Computed values

Calculations on the (31-2) surface of Tb4N2Se3 (C2/m) (ending in N over Tb4Se3, from the bulk band edges) with r2SCAN (remark: 4f levels left out) yield a surface IP of 4.69 eV.
Measurements on Ga4PAs3 (alloy, F-43m) find a band gap of 1.72 eV (film, photoluminescence). With r2SCAN, we obtain for Ga4PAs3 (I-42m, tetragonal) (in the Al4PAs3 lattice) a calculated E_g of 1.22 eV.
With r2SCAN+rVV10 shifted to the HSE06 gap, we obtain for C16H14O5 (P-1, triclinic) a long-wavelength index of refraction of 2.01, a high-frequency relative permittivity of 4.03, a n(589 nm) of 2.32, a zero-frequency electronic birefringence Δn(0) of 0.905, a birefringence at a wavelength of 589 nm of 1.501 and a lowest photon energy with direct absorption coefficient α_dir ≥ 1 μm⁻¹ of 2.61 eV.
With r2SCAN+rVV10, we obtain for C30H30Er2N2O16 (P-1, triclinic) a mean atoms-in-molecules (AIM) charge on N of -1.31 e, a mean atoms-in-molecules (AIM) charge on H of 0.15 e, a mean atoms-in-molecules (AIM) charge on Er of 2.30 e, a mean atoms-in-molecules (AIM) charge on C of 0.46 e and a mean atoms-in-molecules (AIM) charge on O of -1.28 e.
Calculations on hcp Hf (P63/mmc, hexagonal) with r2SCAN yield a combined compliance S11 + S12 (0 K) of 4.51 1/TPa, a 0 K compliance matrix element S13 of -1.43 1/TPa and a 0 K compliance matrix element S33 of 5.83 1/TPa.
With PET-OMat-S (machine-learned potential), we obtain for CoAu6 (R-3m, rhombohedral) a cell volume per atom of 17.1 Å³/atom.
With PET-OMAD-S (machine-learned potential), we obtain for Mg2Sc2Pd3Pt9 (Fmm2, orthorhombic) a Voigt–Reuss–Hill shear modulus of 80.62 GPa, a Young's modulus E in the Hill approximation of 213.0 GPa, an energy per atom referenced to the I4/mmm atomic arrangement of 2.192 meV per atom, a ν (Hill average) of 0.321, an isotropic aggregate V_P of 4.490 km/s and a speed of sound (shear waves, polycrystal) of 2.305 km/s.
With r2SCAN, we obtain for amorphous Al0.8Hf0.2O0.97N0.42 on GaN (remark: a learned potential made the glass) a mass density of the insulator of 4.65 g/cm³ and an ε_inf (insulator) of 3.59.